Calculated properties

Within DFT (r2SCAN), L12 ScGa3 [#221] is found to have a V/N of 17 Å3/atom. Experimentally, it has a volume of 17.17 Å³/atom (diffraction).
ScHfAl [#194] was studied in DFT (PBE), where its V/N equals 20 Å3/atom.
ordered BeTe0.75Se0.25 [#215] was studied in rSCAN, where its V/N equals 21 Å3/atom.
Within PBE+U, chromic oxide [#148] is found to have a V/N of 10 Å3/atom. When Cr2O3 (R-3c) is measured, the volume is 9.65 Å³/atom (diffraction).